Simulation summary

| crystal | symmetry | system | theory | remark | result | measured |
|---|---|---|---|---|---|---|
| Ca2Ir3PtSi4 | P-4m2 | - | r2SCAN meta-GGA | metallic, and in good metals electrons carry most of the heat | bulk over shear modulus 3.38; longitudinal sound speed 4.86 km/s; transverse sound speed 2.24 km/s; mean sound speed 2.52 km/s; Debye temperature 293 K; minimum lattice thermal conductivity 0.79 W/(m K) | - |
| CaHfN$_{2}$ | I4$_{1}$/amd, #141 | - | r2SCAN meta-GGA | - | formation energy -1.76 eV per atom | - |
| AgCuCdGeSe$_{4}$ | I$\bar{4}$, #82 | - | r2SCAN+SOC | The undoped crystal's own electrons and holes change the coefficient by 10 μV/K or more up to 10¹⁸ per cm³ at 300 K, up to 10¹⁹ at 600 K and up to 10²⁰ at 900 K, and the second set's often at heavier doping and lower temperature too. Those values, of which some even have their sign reversed, hang on the gap, and on giving electrons and holes the same relaxation time. r2SCAN usually makes a gap too narrow. HSE06 gives these bands a gap of 0.76 eV | undoped carriers of each sign (300 K) 1.9e+17 per cm³; undoped carriers of each sign (600 K) 2.2e+18 per cm³; undoped carriers of each sign (900 K) 8e+18 per cm³ | - |
| iron borate | Pnma, #62 | temperature: 300 K | r2SCAN+U | - | cubic forces at classical thermal displacements percent of harmonic 13; four phonon percent of heat carrying phonons scattering 4; tunnelling percent of conductivity 4 | - |
| ZnPt$_{3}$O$_{6}$ | Cmmm, #65 | - | r2SCAN meta-GGA | - | shear modulus 68 GPa; Young's modulus 186 GPa | - |
| L12 CrPt$_{3}$ | - | +2.25% (110) biaxial strain | MS2 | - | density of states within about 0.2 eV of the Fermi level 1.060 states/eV per atom; mean Fermi velocity 2.941 10⁵ m/s; spin polarisation near the Fermi level 48.51 %; largest spin moment on one atom 2.836 μB; energy relative to the unstrained cell 21.67 meV/atom; mean in-plane stress, positive in tension 10.18 GPa | unstrained CrPt3 (Pm-3m): ordered moment = 2.88 μB (for Cr, polarized neutron diffraction) |
| C13H9Cl2N5OS2 | P-1 | - | r2SCAN+rVV10 | - | mean Bader charge (C) 0.34 e; mean Bader charge (H) 0.12 e; mean Bader charge (O) -1.18 e; mean Bader charge (N) -0.87 e; mean Bader charge (S) 0.27 e; mean Bader charge (Cl) -0.23 e | - |
| TaRuGe | P$\bar{6}$m2, #187 | - | r2SCAN meta-GGA | - | volume 15.3 Å³ per atom | - |
| lanthanum scandate | P2$_{1}$/m, #11 | - | GGA-PBEsol | - | electron effective mass 0.74 electron masses | - |
| Tl$_{4}$GaBr$_{5}$ | I4/mmm, #139 | - | r2SCAN+rVV10 | - | field gradient Vzz (Ga) -2.02 ×10²¹ V/m²; field gradient's asymmetry (Ga) 0.00; quadrupole coupling size (Ga) 8.34 MHz; highest NQR line (Ga) 4.17 MHz | - |
| SrTe$_{3}$O$_{8}$ | P4$_{2}$/m, #84 | vacancy on the Te sublattice (V$_{Te}$), Wyckoff 4j, (x, y, z) = (0.44, 0.22, 0), defect E$_{f}$ minimized over growth conditions | r2SCAN with HSE06 band edges | further charges may be stable | formation energy with Fermi level in mid gap 4.38 eV | - |
| Ag$_{2}$CoSn$_{3}$Se$_{8}$ | R$\bar{3}$m, #166 | - | r2SCAN+SOC | - | orbital moments (spins along c, Co) 0.062 μB; orbital moments (spins along a, Co) 0.055 μB | - |
| CuMg$_{2}$GaSe$_{4}$ | I$\bar{4}$2m, #121 | - | r2SCAN meta-GGA | - | band gap's slope at 300 K -0.50 meV/K; band gap's zero point shift -100 meV; band gap's shift at 300 K -199 meV; band gap's change from 0 to 300 K -99 meV; mean electronic permittivity 6.10 | - |
| K$_{2}$TbScTe$_{4}$ | P2/m, #10 | - | r2SCAN+rVV10 | - | electron mass (along b) 0.51 m_e; electron mass (at 3° from a) 0.65 m_e; electron mass (at 3° from the normal to the ab plane) 1.1 m_e | - |
| Bi$_{2}$CuF$_{12}$ | P$\bar{1}$, #2 | - | r2SCAN+rVV10 | - | electron effective mass 3.50 electron masses | - |
| Ti$_{3}$Ni$_{4}$Bi$_{2}$Sb$_{2}$ | I$\bar{4}$2m, #121 | temperature: 600 K | r2SCAN meta-GGA | - | lattice thermal conductivity within one 100 nm grain (a) 2.5 W/(m K); lattice thermal conductivity within one 100 nm grain (b) 2.5 W/(m K); lattice thermal conductivity within one 100 nm grain (c) 2.2 W/(m K) | - |